Calculated properties

We ran HSE06 on substitutional Ta on the Hf site next to substitutional La on the Hf site in ordered Hf0.5Zr0.5O2 in Pc (ordered alloy) (remark: some electrons of La_Hf–Ta_Hf(-5) may be the host's own; La_Hf–Ta_Hf(-5) may not be converged) and found that its total magnetisation (charge state -5) is 1 Bohr magnetons. We ran r2SCAN with HSE06 band edges on substitutional Sn on the Bi site in α-bismuth tetratitanate (in the growth regime where the defect forms most readily) and found that its E_f(q = +1, E_F = E_VBM) is -0.41 eV, its E_f(q = 0, E_F = E_VBM) is 1.78 eV and its E_f(q = -1, E_F = E_VBM) is 3.65 eV. When Mg1 Pd9 Ta2 in I4/mmm is calculated with r²SCAN (remark: metallic, and in good metals electrons carry most of the heat), the bulk/shear modulus ratio is 2.49, the longitudinal sound velocity is 4.84 km s⁻¹, the shear wave velocity is 2.47 km s⁻¹, the average sound speed v_avg is 2.77 km s⁻¹, the Debye temperature θ_D is 332 K and the minimum lattice thermal conductivity is 0.88 W/m-K. We ran r2SCAN+rVV10 shifted to the HSE06 gap on Cs1 K1 Po1 in P4/nmm and found that its calculated blueshift of the absorption onset from the bandgap is 0.15 eV, its optical absorption edge at 10 μm⁻¹ (direct transitions only) is 3.25 eV, its coefficient of direct absorption for 589 nm light is 0.00 per μm and its maximum theoretical PV efficiency for a 0.5-micrometer-thick absorber (direct absorption only) is 14.0 %. When C3 Nb2 Zr1 in Immm is calculated with r²SCAN, the real part of the dielectric constant at a wavelength of 633 nm is 0.46 and the ε_2 at 633 nm is 7.9. We ran r2SCAN and r2SCAN+rVV10 on C2H2O4Pb (lead formate) in P212121 and found that its index of refraction for a-polarized light is 1.869, its n_b is 1.805 and its refractive index for light polarized along the c axis is 1.836. When NaFeP2O7-II is calculated with r2SCAN+U, the cell volume per atom is 11.8 Å3/atom. Measurements on it find a volume of 11.52 Å³/atom (300 K, diffraction). We ran r²SCAN on Mg3Ag6Al2 in P-1 and found that its formation enthalpy is -0.09 eV atom⁻¹. When Cr1 Te4 Ti1 in C2/m is calculated with r²SCAN, the incompressibility is 25 GPa. When Lu2 O7 Ru2 in Fd-3m is calculated with PBEsol+U, the static dielectric constant κ is 21.6. When wurtzite gallium antimonide is calculated with r2SCAN+rVV10, the magnitude of e²qQ/h at the Sb site is 22.0 MHz and the highest-frequency Sb NQR line is 6.60 MHz. When BaSrMgH6 in P3m1 is calculated with LDA, the formation enthalpy is -0.59 eV atom⁻¹. We ran r2SCAN+rVV10 on Cl6 Pa1 Tl1 in R-3 and found that its V_zz at the Tl nucleus is 1.85 ×10²¹ V/m², its (V_xx − V_yy)/V_zz at the Tl site is 0.00, its V_zz at the Pa nucleus is 0.087 ×10²¹ V/m², its (V_xx − V_yy)/V_zz at the Pa site is 0.00, its V_zz at the Cl nucleus is 4.16 ×10²¹ V/m² and its (V_xx − V_yy)/V_zz at the Cl site is 0.42. We ran r2SCAN with HSE06 band edges on C on As's site in Ga5As3S3 in Pmm2 (site 1c at 0.5 0 0.26, in the growth that favours it most) and found that its formation energy with the Fermi level at midgap is 1.60 eV. When Ga3 Mg1 Sr1 in I-4m2 is calculated with r²SCAN, the 400–700 nm absorption cross section per volume of a sphere in water in the small-particle limit is 13 μm²/μm³ and the 700–1350 nm absorption cross section per volume of a sphere in water in the small-particle limit is 5.5 μm²/μm³. We ran PBEsol+DMFT on substitutional Cr on the Mn site in Heusler Co2MnGa in Fm-3m (sublattice concentration 1/8) and found that its long-time d-shell moment in the paramagnet (maximum over sites) is 3.261 Bohr magnetons and its maximum short-time (τ = 0) d-shell moment is 3.478 Bohr magnetons.